Computed values

We ran r2SCAN+rVV10 on IrAsS [Pmn2_1, orthorhombic] and found that its magnetic moment is 0.00 μB per atom.
We ran r2SCAN+rVV10 on NaTlSe3 [Cmc2_1, orthorhombic] and found that its volume is 26.5 Å³ per atom.
When a two-dimensional structure of Bi2SbAsSeTe5 [Pm, monoclinic] (1L) is calculated with PET-MAD-S 1.6+D3(BJ) (machine-learned potential), the cleavage energy is 0.35 J/m².
When TaFe4As2 [P4_2/mnm, tetragonal] (double counting: fixed, kelvin: 600) is calculated with PBEsol+DMFT at 600 K with a fixed double counting, the magnetic ions' share of the states at the poorer edge of the gap by DMFT, taken as 0 if there is no gap or a wide band sets it is 0.0 %.
When Li4MoO5 [I4, tetragonal] is calculated with DFT (r2SCAN), the volume is 8.8 Å³ per atom. In experiments on Li4MoO5 (P-1), the volume is 8.91 Å³/atom (diffraction).
When YAuTe2 [Pnnm, orthorhombic] is calculated with r2SCAN+rVV10, the calculated band gap is 1.19 eV.
When PbTiO3 [P4mm, tetragonal] is calculated with GW (G0W0 from PBE), the calculated smallest direct gap is 3.795 eV.
We ran derived from perturbation theory for the dielectric response (r2SCAN) on LiBiSe2 [Fd-3m, cubic] and found that its largest principal refractive index is 3.26 and its mean Born charge of Bi is 4.77 e.